DFT results

trigonal CaMoAsO₆ (P312), in the BaMoAsO₆ lattice by PBEsol+DMFT → electronic heat capacity coefficient γ 20.511 mJ/(mol K²)
Sr2CaBiO6 (R-3) by r²SCAN → energy above hull 98 meV/atom, cohesive energy 4.72 eV/atom, states at Fermi level 0.65 per eV per atom, unenhanced Sommerfeld coefficient 15.2 mJ/(mol K²), density 5.69 g/cm³, formation energy with spin-orbit coupling -2.171 eV/atom
rhombohedral Y₃Ir₇Ga₂ (R3̄m) by r²SCAN → energy above hull 0.0 meV/atom, cohesive energy 6.47 eV/atom, states at Fermi level 0.58 per eV per atom, unenhanced Sommerfeld coefficient 16.3 mJ/(mol K²), density 13.94 g/cm³, formation energy with spin-orbit coupling -0.814 eV/atom
Y2Hf3Si4 (P21/c) by r²SCAN → energy above hull 0.0 meV/atom, cohesive energy 6.00 eV/atom, states at Fermi level 0.61 per eV per atom, unenhanced Sommerfeld coefficient 12.96 mJ/(mol K²), density 7.78 g/cm³, formation energy with spin-orbit coupling -0.885 eV/atom
RhSn2 (I4/mcm), +1% biaxial strain in the (110) plane by PBEsol+DMFT → electronic heat capacity coefficient γ 3.024 mJ/(mol K²)
CuSn with 5/10 substitution of Cu atoms by Pt by r²SCAN → volume change on forming from the elements -4.72 %, heat of formation -0.383 eV/atom, energy above competing phases 0.0079 eV/atom
monoclinic FePdSb₆ (C2/m) by r²SCAN → energy above hull 0.0 meV/atom, cohesive energy 3.14 eV/atom, states at Fermi level 0.003 per eV per atom, unenhanced Sommerfeld coefficient 0.056 mJ/(mol K²), density 7.51 g/cm³, formation energy with spin-orbit coupling -0.134 eV/atom
epsilon-titanium(II) oxide (TiO), biaxially strained by +4.5% in the (0001) plane, cell otherwise fixed by PBEsol+DMFT → electronic heat capacity coefficient γ 0.810 mJ/(mol K²)
Cr3Ir (Pm-3n) by PBEsol+DMFT → electronic heat capacity coefficient γ 22.588 mJ/(mol K²)
VIr3 (Pm-3m) by PBEsol+DMFT → electronic heat capacity coefficient γ 5.560 mJ/(mol K²)
tetragonal SrZn₂AlGe (I4mm) by r²SCAN → energy above hull 39 meV/atom, cohesive energy 2.83 eV/atom, states at Fermi level 0.23 per eV per atom, unenhanced Sommerfeld coefficient 2.75 mJ/(mol K²), density 5.19 g/cm³
tetragonal Mg₅Zr₃ (P4/mmm) by r²SCAN → energy above hull 19 meV/atom, cohesive energy 3.20 eV/atom, states at Fermi level 0.48 per eV per atom, unenhanced Sommerfeld coefficient 9.12 mJ/(mol K²), density 3.62 g/cm³
Co2RhIr2 (Cmmm) by r²SCAN → energy above hull 60 meV/atom, cohesive energy 5.78 eV/atom, states at Fermi level 1.01 per eV per atom, unenhanced Sommerfeld coefficient 11.95 mJ/(mol K²), density 15.55 g/cm³, formation energy with spin-orbit coupling 0.038 eV/atom
tetragonal MgMoIr₂ (P4/mmm) by r²SCAN → lowest optical phonon at the zone centre (negative if imaginary) 109.4 cm⁻¹, mean linear thermal expansion coefficient at 300 K 9.332 10⁻⁶/K, mean Grüneisen parameter at 300 K 2.212, heat capacity at constant pressure at 300 K 95.76 J/(mol K), entropy at 298.15 K 127.12 J/(mol K)
orthorhombic Sn₃GeO₈ (Immm) by r²SCAN → vibrational entropy (50 K) 8 J/(mol K), vibrational entropy (100 K) 42 J/(mol K), vibrational entropy (200 K) 125 J/(mol K), vibrational entropy (298 K) 203 J/(mol K), vibrational entropy (600 K) 377 J/(mol K), vibrational entropy (1000 K) 521 J/(mol K)
orthorhombic HfVP (Pnma) by r²SCAN → vibrational entropy (50 K) 4.2 J/(mol K), vibrational entropy (100 K) 18.6 J/(mol K), vibrational entropy (200 K) 49.8 J/(mol K), vibrational entropy (298 K) 74.4 J/(mol K), vibrational entropy (600 K) 123.0 J/(mol K), vibrational entropy (1000 K) 160.5 J/(mol K)
triclinic CrB₆H₁₆ (P1̄) by r²SCAN+rVV10 → vibrational entropy (50 K) 21 J/(mol K), vibrational entropy (100 K) 60 J/(mol K), vibrational entropy (200 K) 133 J/(mol K), vibrational entropy (298 K) 200 J/(mol K), vibrational entropy (600 K) 391 J/(mol K), vibrational entropy (1000 K) 596 J/(mol K)
cubic lanthanum(III) oxide (La2O3) (Ia3̄) by r²SCAN → isochoric heat capacity (50 K) 21.0 J/(mol K), isochoric heat capacity (100 K) 54.5 J/(mol K), isochoric heat capacity (200 K) 93.5 J/(mol K), isochoric heat capacity (298 K) 108.0 J/(mol K), isochoric heat capacity (600 K) 120.0 J/(mol K), isochoric heat capacity (1000 K) 123.0 J/(mol K); vs experimental value: La2O3 (P-3m1): heat capacity = 108.8 J/(mol K) (298.15 K, evaluated compilation)
tetragonal RhNi₄ (I4/m) by PBEsol+DMFT → electronic heat capacity coefficient γ 54.90 mJ/(mol K²)
MgVRuIr (F-43m) by r²SCAN → energy above hull 0.0 meV/atom, cohesive energy 5.40 eV/atom, states at Fermi level 0.09 per eV per atom, unenhanced Sommerfeld coefficient 0.88 mJ/(mol K²), density 11.07 g/cm³, formation energy with spin-orbit coupling -0.448 eV/atom
Ca2Rh3Pt (R-3m) by r²SCAN → energy above hull 0.0 meV/atom, cohesive energy 4.99 eV/atom, states at Fermi level 0.68 per eV per atom, unenhanced Sommerfeld coefficient 9.60 mJ/(mol K²), density 9.08 g/cm³, formation energy with spin-orbit coupling -0.619 eV/atom
Rb2Pt2Cd (R-3m) by r²SCAN+rVV10 → energy above hull 74 meV/atom, cohesive energy 3.20 eV/atom, states at Fermi level 0.53 per eV per atom, unenhanced Sommerfeld coefficient 6.25 mJ/(mol K²), density 5.67 g/cm³, formation energy with spin-orbit coupling -0.129 eV/atom
cubic Ba₃SrMg (Pm3̄m) by r²SCAN → energy above hull 85 meV/atom, cohesive energy 1.89 eV/atom, states at Fermi level 0.94 per eV per atom, unenhanced Sommerfeld coefficient 11.10 mJ/(mol K²), density 3.24 g/cm³
orthorhombic ZnMn₃F₈ (C222) by r²SCAN+U → isochoric heat capacity (50 K) 53 J/(mol K), isochoric heat capacity (100 K) 132 J/(mol K), isochoric heat capacity (200 K) 227 J/(mol K), isochoric heat capacity (298 K) 262 J/(mol K), isochoric heat capacity (600 K) 289 J/(mol K), isochoric heat capacity (1000 K) 295 J/(mol K)